Computed values

Crystal & Symmetry & Case & measured & Functional & Remark & Result \\
\hline
PuH2Cl6 & C2/c & - & - & r2SCAN+rVV10 & - & magnetization M 0.44 μB/atom \\
In$_{2}$Al$_{3}$As$_{4}$Sb & Imm2, #44 & lattice fixed to that of Ga$_{2}$Al$_{3}$As$_{4}$Sb & - & DFT (PBEsol) & - & G$_{Hill}$ 29.65 GPa; Young's modulus (Voigt–Reuss–Hill average) 79.90 GPa; polycrystalline Poisson's ratio ν (Hill average) 0.347; v$_{L}$ (polycrystal) 5.006 km s⁻¹; S-wave velocity of the polycrystalline material 2.420 km s⁻¹ \\
SrYb$_{2}$SbBr$_{3}$ & P4/mmm, #123 & - & - & r2SCAN+rVV10 & - & distance to the convex hull 81 meV per atom; cohesive energy 3.82 eV per atom; density ρ 5.71 g/cm³; formation energy per atom including spin-orbit coupling -1.831 eV per atom \\
Ca$_{2}$Ga$_{2}$Se$_{2}$S$_{3}$ & P$\bar{3}$m1, #164 & - & - & an optimally tuned hybrid (PBE-based, with a spin-orbit correction) & - & computed optimally tuned hybrid-functional separation between the lowest direct gap and the fundamental gap 0.00 eV \\
Ba$_{2}$UMnS$_{6}$ & Fm$\bar{3}$m, #225 & ε = +1.5% along [110], all other strain components zero & - & TASK & - & maximum spin magnetic moment on a single atom 4.216 Bohr magnetons \\
Sr$_{4}$CaGe$_{3}$ & I4/mcm, #140 & - & - & r2SCAN meta-GGA & - & 4d-projected local density of states at the Fermi level per eV per strontium atom 0.067; 3d-projected local density of states at the Fermi level per eV per calcium atom 0.072; 4s-projected local density of states at the Fermi level per eV per germanium atom 0.00; 4p-projected local density of states at the Fermi level per eV per germanium atom 0.15 \\
K$_{2}$Fe$_{2}$Si$_{2}$O$_{7}$(O$_{2}$) & P$\bar{1}$, #2 & - & - & HSE06 hybrid DFT & - & computed band gap 4.01 eV \\
LiCdPO4 & Pna21 & - & - & r2SCAN meta-GGA & - & rms vibrational amplitude of lithium along a single axis at T = 0 K 0.097 angstrom; rms vibrational amplitude of cadmium along a single axis at T = 0 K 0.038 angstrom; rms vibrational amplitude of phosphorus along a single axis at T = 0 K 0.042 angstrom; rms vibrational amplitude of oxygen along a single axis at T = 0 K 0.059 angstrom \\
(0001) SrBi$_{2}$O$_{6}$ surface & P$\bar{3}$1m, #162 & - & - & band alignment in G0W0 (on r2SCAN's bands) & about 1.9 eV more on a face of like energy & surface G₀W₀ ionisation potential (IP) 6.76 eV; surface one-shot GW electron affinity at the most stable facet 3.65 eV \\
γ-BiB$_{3}$O$_{6}$ & P2$_{1}$/c, #14 & temperature: 300 K & - & r2SCAN meta-GGA & - & phonon thermal conductivity along the a axis 4.0 W/(m K); b-axis lattice thermal conductivity 4.2 W/(m K); κ$_{lat}$ (c axis) 4.0 W/(m K) \\
NbV$_{2}$W & P4/mmm, #123 & - & - & r2SCAN meta-GGA & - & σ$_{abs}$/V for a small spherical nanoparticle in water at λ = 400–700 nm 11 μm²/μm³; σ$_{abs}$/V for a small spherical nanoparticle in water at λ = 700–1350 nm 4.8 μm²/μm³ \\
ordered InP$_{0.8}$As$_{0.2}$ & I$\bar{4}$m2, #119 & - & - & DFT (PBEsol) & - & min. optical phonon freq. at Γ (imag. as negative) 46.33 cm^-1; average κ$_{L}$ at room temperature 30.52 W/(m K); κ$_{lat}$ ⊥ c at room temperature 33.79 W/(m K); average lattice thermal conductivity of the isotopically pure crystal at room temperature 30.63 W/(m K) \\
Ca3Ag4Al4 & I-43m & - & - & r2SCAN meta-GGA & - & main component V$_{zz}$ of the EFG tensor at Ca -2.58 ×10²¹ V/m²; calcium electric field gradient (EFG) asymmetry parameter 0.00; magnitude of the Ca quadrupole coupling constant 2.55 MHz; highest pure quadrupole resonance frequency of calcium 0.546 MHz; main component V$_{zz}$ of the EFG tensor at Ag -8.12 ×10²¹ V/m²; silver electric field gradient (EFG) asymmetry parameter 0.00 \\
Ti2Co & Fd-3m & Bi substituting for Ti (6-fold site), 1 in 16 & - & DFT-LDA & doubtful: it includes the strain energy of another functional's geometry & substitution energy 0.89 eV \\
Cu$_{2}$In$_{3}$Bi$_{2}$ & C2/m, #12 & - & - & DFT (PBEsol) & - & θ$_{D}$ from elastic constants 174.8 K \\
sulvanite-type Cu$_{3}$TaS$_{4}$ & P$\bar{4}$3m, #215 & - & - & r2SCAN meta-GGA & - & sulfur electric field gradient (EFG) asymmetry parameter 0.00; magnitude of the S quadrupole coupling constant 7.37 MHz; highest pure quadrupole resonance frequency of sulfur 3.69 MHz \\
Rb3Pm2ErS6 & C2/m & - & - & r2SCAN+rVV10 & - & cell volume per atom 27.8 Å3/atom \\
Ge3N4 & R-3m & - & - & HSE06+D3 & - & computed band gap 3.84 eV \\
Mg3Au4 & I4/mmm & - & - & r2SCAN meta-GGA & - & real part of the dielectric function at 633 nm -21; imaginary part of the relative permittivity at 633 nm 12 \\
LaPd$_{2}$Ga$_{3}$ & P6/mmm, #191 & - & - & r2SCAN meta-GGA & - & reflectance (λ = 450 nm) 46 %; reflectance (λ = 550 nm) 52 %; reflectance (λ = 633 nm) 63 %; reflectance (λ = 650 nm) 64 % \\
C14 WBe$_{2}$ & - & - & - & r2SCAN meta-GGA & - & main component V$_{zz}$ of the EFG tensor at W -3.37 ×10²¹ V/m²; tungsten electric field gradient (EFG) asymmetry parameter 0.00 \\
C20H10F6 & C2/c & - & - & r2SCAN+rVV10 & - & distance to the convex hull 294 meV per atom; cohesive energy 5.38 eV per atom; density ρ 1.67 g/cm³ \\
(001) Hf$_{2}$C surface & Fd$\bar{3}$m, #227 & 13.8-Å-thick slab & - & r2SCAN meta-GGA & - & density of states within about 0.2 eV of the Fermi energy 0.417 states/eV per atom \\
Sr$_{3}$Ru$_{2}$O$_{7}$ & Cmc2$_{1}$, #36 & - & - & r2SCAN meta-GGA & - & density ρ 6.08 g/cm³; E$_{hull}$ (compound itself excluded from the hull) 0 meV per atom; cohesive energy 5.39 eV per atom; electronic density of states at the Fermi level N(E$_{F}$) 0.22 per eV per atom \\
Sn$_{2}$TeSe$_{6}$ & C2/m, #12 & Se antisite on the Sn site (SeSn), in the growth environment that most promotes this defect & - & r2SCAN+rVV10 with HSE06 band edges & further charges may be stable & defect formation energy at mid-gap 0.62 eV \\
RbHSO$_{4}$ & P2$_{1}$/c, #14 & - & - & r2SCAN meta-GGA & - & m$_{e}$* 0.52 mₑ \\
MnAu2Ag6 & C2/m & (001) surface, 12.1 Å film & - & PBEsol+DMFT & - & maximum long-time d-shell magnetic moment in the paramagnetic phase 3.831 Bohr magnetons; max. d-shell μ$_{inst}$ 3.903 Bohr magnetons \\
NaBaBi & P-62m & - & - & r2SCAN+rVV10 and r2SCAN & signs depend on the cell's orientation & piezoelectric strain constant d11 3.4 pC/N \\
RhAl$_{3}$ & P6$_{3}$/mmc, #194 & - & - & PBEsol+DMFT & - & maximum long-time d-shell magnetic moment in the paramagnetic phase 0.014 Bohr magnetons; max. d-shell μ$_{inst}$ 1.108 Bohr magnetons; quasiparticle mass enhancement 1.016 \\
zircon-type LuPO$_{4}$ & - & - & bulk modulus = 169.3 GPa (Hill average of elastic constants measured by Brillouin scattering), shear modulus = 73.3 GPa (Hill average of elastic constants measured by Brillouin scattering), Young's modulus = 192.1 GPa (Hill average of elastic constants measured by Brillouin scattering) & HSE06 hybrid DFT & - & HSE06 bulk modulus 153 GPa; shear modulus calculated with the HSE06 hybrid functional 73 GPa; Young's modulus E from the HSE06 hybrid functional 188 GPa \\
ScNb2Pt9 & P4/mmm & - & - & r2SCAN meta-GGA & - & unscreened plasma energy of the conduction electrons 2.62 eV; minimum unscreened plasma energy over polarizations 1.78 eV; position of the lowest plasmon resonance 12.48 eV; solar energy absorption of an opaque layer 42 %; T$_{lum}$ (film thickness 10 nm) 11 %; hyperbolic window width 0.00 eV \\
CuNiSe$_{2}$ & P$\bar{1}$, #2 & - & - & r2SCAN meta-GGA & - & C11 128 GPa; C12 53.9 GPa; C13 69.3 GPa; C22 92.4 GPa; C23 22.3 GPa; C33 108 GPa \\